First-principles data

| Crystal | Symmetry | System | experiment | Functional | Result |
|---|---|---|---|---|---|
| hexagonal Kr | P6₃/mmc | +2% uniaxial strain along [1-100] | Kr (P63/mmc): a = 4 Å (film, 26 K); unstrained Kr (fcc, Fm-3m): density 3 g/cm³ (85 K, X-ray) | HSE06+D3 | lattice constant a 4.346 Å; lattice constant c 6.978 Å; density 2.471 g/cm³; mean distance to the nearest neighbour 4.261 Å; shortest distance from Kr to its first shell of neighbours 4.261 Å; longest distance from Kr to its first shell of neighbours 4.346 Å |
| orthorhombic NiVO₄ | Imma | tin on the vanadium site, 1 in 6 | - | r2SCAN | lattice constant a 5.771 Å; lattice constant b 6.183 Å; lattice constant c 6.537 Å; mean distance from the doped site to its 6 nearest neighbours 2.035 Å; change in volume per atom -0.449 % |
| orthorhombic SrCaZnP₂ | Cmc2₁ | - | - | HSE06 | lattice constant a 4.156 Å; lattice constant b 16.21 Å; lattice constant c 6.970 Å; density 3.608 g/cm³; mean distance to the nearest neighbour 2.673 Å; shortest distance between two atoms 2.454 Å |
| orthorhombic Cd₄OS₃ | Pmn2₁ | +1.5% uniaxial strain along [100] | - | HSE06 | lattice constant a 8.183 Å; lattice constant b 6.932 Å; lattice constant c 6.500 Å; density 5.060 g/cm³; mean distance to the nearest neighbour 2.343 Å; shortest distance from O to its first shell of neighbours 2.223 Å |